Calculated properties

When the (10-10) surface of Sc2O2S in P63/mmc (ending in half a plane of S over ScO, from the bulk band edges) is calculated with HSE06 hybrid DFT, the surface ionization potential (IP) is 6.4 eV.
When Cl₂F₄GaTl in C2/m is calculated with r2SCAN meta-GGA, the CBM effective mass is 0.65 m₀.
When MoWSiGe3 in Cm (2 + 2 superlattice) is calculated with r2SCAN meta-GGA, the bulk modulus K is 193 GPa.
When Co₂IrNb in P4/mmm ((110) in-plane biaxial strain of +1.6%, no out-of-plane cell relaxation) is calculated with HSE06 hybrid DFT, the min. optical phonon freq. at Γ (imag. as negative) is 145.5 cm-1.
When Sc6FeIn2 in P-62m is calculated with r2SCAN meta-GGA, the modulus of elasticity in shear is 35.8 GPa, the modulus of elasticity in tension is 91.4 GPa, the ν is 0.28, the crystal density is 4.56 g cm⁻³, the bulk modulus −V(∂P/∂V) is 68.2 GPa and the universal anisotropy index A^U is 0.41.
When OSb₂Se₂ in C2/m is calculated with r²SCAN+rVV10 shifted to the HSE06 gap, the principal refractive index at 589 nm (15° from a) is 3.54, the refractive index (589 nm, 29° from c) is 3.97 and the refractive index for 589 nm light polarised parallel to the b-axis is 4.11.
We ran r2SCAN meta-GGA on Cr₂GaO₈Rb in C2/m and found that its Raman shift of the strongest line is 967 cm-1, its percentage of the total Raman spectral area in the strongest line is 34, its Raman efficiency dS/dΩ of the most intense line is 360 ×10⁻⁹ per cm per sr, its combined scattering efficiency of all Raman-active modes is 1100 ×10⁻⁹ per cm per sr and its Tr(ε_∞)/3 is 3.23.
We ran DD-RSH-CAM on AgLuO₂ in P6₃/mmc and found that its calculated E_gap is 4.3 eV.
When an aluminum-on-boron antisite in AlBCaO₄ in Ccc2 (growth conditions most conducive to defect formation) is calculated with r²SCAN with HSE06 band edges, the midgap formation energy is 1.61 eV.
When the interface of MgSe with Cd₀.₆₂₅Mg₀.₃₇₅S on InP(001) is calculated with HSE06+SOC, the conduction band offset (Cd₀.₆₂₅Mg₀.₃₇₅S relative to MgSe) is -0.781 eV, the valence band offset (MgSe relative to Cd₀.₆₂₅Mg₀.₃₇₅S) is 0.017 eV, the calculated energy gap of MgSe is 3.524 eV and the calculated energy gap of Cd₀.₆₂₅Mg₀.₃₇₅S is 2.760 eV.
When Ag₂HfP₂ in P3̄m1 is calculated with GGA-PBEsol, the bulk modulus K is 121 GPa.
When Co2FeSi (Fm-3m) is measured, the ordered moment is 2.6 μB (L2_1 full Heusler, for Fe, 300 K, XMCD at L2) and the saturation magnetisation is 1.508 T (L21). When Co₂FeSi in Fm3̄m is calculated with r2SCAN meta-GGA, the maximum local moment m_max is 3.10 Bohr magnetons, the saturation magnetic polarisation J_s is 1.59 T, the spin polarization ratio at the Fermi energy (absolute value) is 70 % and the FM stabilisation energy against the most favourable competing order is 183.7 meV per magnetic atom.
When C₂ScZr₂ in Immm is calculated with r2SCAN meta-GGA, the Sc 3d projected DOS at the Fermi level (states/eV per Sc atom) is 0.70, the Zr 4d projected DOS at the Fermi level (states/eV per Zr atom) is 0.55 and the C 2p projected DOS at the Fermi level (states/eV per C atom) is 0.080.
When Na₃ScSe₆Tm₂ in C2/m is calculated with r2SCAN meta-GGA (remark: 4f levels left out), the energy above the ground-state hull is 3 meV per atom and the crystal density is 5.30 g cm⁻³.
When Al₄Ba₃Pd₄ in Immm is calculated with r2SCAN meta-GGA, the Ba 5d projected DOS at the Fermi level (states/eV per Ba atom) is 0.28, the Pd 4d projected DOS at the Fermi level (states/eV per Pd atom) is 0.11 and the Al 3p projected DOS at the Fermi level (states/eV per Al atom) is 0.49.
When GaMg₂Pd₅Si₂ in P4/mbm is calculated with r2SCAN meta-GGA, the nearest-neighbour bond length d(Pd–Si) is 2.40 angstrom, the nearest-neighbour bond length d(Pd–Ga) is 2.66 angstrom and the nearest-neighbour bond length d(Mg–Si) is 2.72 angstrom.
We ran r2SCAN meta-GGA on O₆RhSbSr in P312 and found that its separation of the two highest valence bands in the VBM spin channel is 0.52 eV.
When n-type conduction in Bi₃SbTe₆ in P2₁/m is calculated with HSE06+SOC, the Seebeck coefficient at 600 K and a carrier concentration of 1e+19 cm⁻³ is -361 μV K⁻¹, the Seebeck coefficient at 600 K and a carrier concentration of 1e+20 cm⁻³ is -176 μV K⁻¹ and the Seebeck coefficient at 600 K and a carrier concentration of 1e+21 cm⁻³ is -41 μV K⁻¹.
When AsBaBiRh in P4/nmm is calculated with r²SCAN+rVV10, the occupation n_5p per Ba atom is 6.0, the centre of gravity of the occupied Ba 5p states with respect to the Fermi energy is -13.85 eV, the occupation n_4d per Rh atom is 8.4, the centre of gravity of the occupied Rh 4d states with respect to the Fermi energy is -3.03 eV, the occupation n_6s per Bi atom is 1.8 and the centre of gravity of the occupied Bi 6s states with respect to the Fermi energy is -10.71 eV.
When Mg₂Ni₈SrY in R3m is calculated with r2SCAN meta-GGA (remark: metallic, and in good metals electrons carry most of the heat), the B/G is 2.25, the longitudinal acoustic velocity is 5.27 km s⁻¹, the sound velocity v_T (shear mode) is 2.78 km s⁻¹, the Debye sound velocity v_D is 3.11 km s⁻¹, the Debye temp. is 381 K and the minimum lattice contribution to the thermal conductivity is 1.0 W/m-K.
We ran HSE06+D3 on KNaTe in Pnma and found that its calculated E_gap is 3.1 eV.
We ran r²SCAN+U shifted to the HSE06 gap on FePd3O6 in Cmmm and found that its calculated offset of the absorption onset above the band gap is 0.11 eV, its threshold energy for direct absorption of 10 per micrometer is 1.30 eV, its α at 589 nm (direct transitions only) is 33 per μm and its ideal PCE at 0.5 μm absorber thickness (direct transitions only) is 17.3 %.
We ran HSE06 hybrid DFT on germanium-site zirconium in ordered GeSe₀.₇₅S₀.₂₅ in P1̄ (2i site at (0.24, 0.62, 0.62)) (remark: further charges may be stable) and found that its double donor level (2+/1+) above E_v is 0.58 eV and its double donor level (2+/1+) below E_c is 0.89 eV.
We ran r²SCAN+rVV10 with HSE06 band edges on Pm-3m ZrRu(110) on F-43m LuNiSb(110) (remark: this method failed a lab check: a barrier's change between two metals on one substrate) and found that its Schottky barrier to the conduction band is 0.247 eV and its Schottky barrier to the valence band is 0.0970 eV.
When Br₆CsSbTl₂ in R3 is calculated with r²SCAN+rVV10, the energy above the ground-state hull is 87 meV per atom, the cohesive energy of the solid is 2.74 eV/atom, the crystal density is 4.76 g cm⁻³ and the formation energy with SOC is -0.979 eV/atom.
When Cl₃Nd₃O₆U in P6₃/m is calculated with r2SCAN meta-GGA (remark: 4f levels left out), the energy above the ground-state hull is 0.0 meV per atom and the crystal density is 6.81 g cm⁻³.
When silver-site cadmium (site 2 of 2) in Ag₃O₈PdSc₃ in C2/m (1 in every 6 substituted) is calculated with GGA-PBEsol (remark: doubtful: the cells may differ in a second way, such as a distortion that only some of them made, so their differences needn't come from the stated change), the ΔE_sub is -0.5 eV.
When At₂BaCaH₂O₂ in Cm is calculated with PET-MAD-S 1.6+D3(BJ) (machine-learned potential), the atomic volume is 25 Å³/atom.
When Cs₂MnO₇P₂ in Pnma is calculated with r²SCAN+U, the phonon cutoff frequency is 1208 cm-1, the maximum longitudinal phonon frequency at the Gamma point is 1208 cm-1, the mean phonon frequency is 417 cm-1, the θ_D (from mean phonon frequency) is 799 K, the widest phononic band gap is 113 cm-1 and the zero-point energy correction is 77.5 meV per atom.
We ran r2SCAN meta-GGA on PtSbTm in F4̄3m and found that its occupation n_5p per Sb atom is 3.6 and its band center ε_5p − E_VBM of occupied Sb states is -3.72 eV.
We ran r²SCAN+rVV10 on Cl₄Cs₂F₂Te in I4/mmm and found that its energy above the ground-state hull is 66 meV per atom, its cohesive energy of the solid is 3.16 eV/atom, its crystal density is 3.66 g cm⁻³ and its formation energy with SOC is -1.920 eV/atom.
When the AlGaN₂ (101̄0)–Nb₃In interface is calculated with r²SCAN with HSE06 band edges (remark: this method failed its lab check), the Schottky barrier to the conduction band is 1.85 eV and the Schottky barrier to the valence band is 2.33 eV.